Simulation summary

GaHfScGe3 in Amm2; DFT-r2SCAN; Sc 3d orbital occupancy per atom: 2.0; normalized first moment of the occupied Sc 3d projected density of states about EF: -1.95 eV; Hf 5d orbital occupancy per atom: 3.2; normalized first moment of the occupied Hf 5d projected density of states about EF: -2.65 eV; Ga 4s orbital occupancy per atom: 1.1; normalized first moment of the occupied Ga 4s projected density of states about EF: -6.18 eV
ZrTi2Co2 in Cmc21; DFT-r2SCAN; imaginary part of the dielectric constant due to interband transitions at 3 eV: 23; imaginary part of the dielectric constant due to interband transitions at 5 eV: 9.8
BaNbO6As in P21/c; r²SCAN shifted to the HSE06 gap; energy at which direct absorption first reaches 1 per micrometre: 5.40 eV; calculated onset–gap separation (E_onset − E_gap): 0.12 eV; energy at which direct absorption first reaches 10 per micrometre: 5.78 eV; absorption coefficient at 589 nm from direct transitions: 0.00 per μm; ideal solar cell efficiency for a 0.5 μm thick absorber with direct absorption only: 0.0 %
C17H16INO2 in P21; r²SCAN+rVV10; calculated smallest same-k valence-to-conduction gap with SOC: 3.14 eV
SnPb2MgSeS3 in Pm; DFT-r2SCAN; highest Gamma-point phonon wavenumber of the calculated cell: 237.5 cm-1; excess enthalpy over a mechanical mixture of P2/m MgPb2SnS4 and P2/m MgPb2SnSe4: 1.572 meV/atom
CuCoSr2P2 in P-6m2, (11-20) surface, d_slab = 7.8 Å; DFT-PBEsol; surface energy σ: 1.1 J m⁻²
BiMgCa2Sb in Cmc21; r²SCAN+rVV10; bulk-to-shear modulus ratio: 1.49; longitudinal acoustic velocity: 3.79 km/s; shear sound velocity: 2.26 km/s; average acoustic velocity: 2.50 km/s; θ_Debye: 239 K; amorphous limit of the lattice thermal conductivity: 0.48 W m-1 K-1
Pt3Se2S4 in P3m1; r²SCAN+rVV10; shear modulus of elasticity: 33 GPa; modulus of elasticity in tension: 82 GPa
LiMn2P4O14 in P1; r²SCAN+U; minimum phosphorus–oxygen bond distance d_min: 1.46 Å; minimum manganese–oxygen bond distance d_min: 1.83 Å; minimum lithium–oxygen bond distance d_min: 1.90 Å
phenanthrene (C14H10), pressurized to 4 GPa; rVV10 (remark: doubtful: the cell isn't fully relaxed); softest optical mode frequency at q = 0 (negative if unstable): 50.37 cm-1
Sn2BaTe3 in P-3m1; r²SCAN+rVV10; electron DOS mass mde: 0.30 mₑ; effective density of states in the conduction band at 300 K: 4.2e+18 cm⁻³; splitting between the lowest and second-lowest conduction bands: 0.26 eV; hole eff. mass: 0.26 mₑ; hole density-of-states effective mass: 0.27 mₑ; hole effective density of states (Nv) at 300 K: 3.5e+18 cm⁻³
rhombohedral Al4C3 in R-3m, +3.6% shear strain between [0001] and [11-20]; MACE-MPA-0+D3(BJ) (machine-learned potential) (remark: without LO-TO splitting); highest Γ-point phonon frequency: 796 cm-1 [expt.: unstrained Al4C3 (R-3m): highest zone-centre phonon 864.4 cm⁻¹ (powder, Raman)]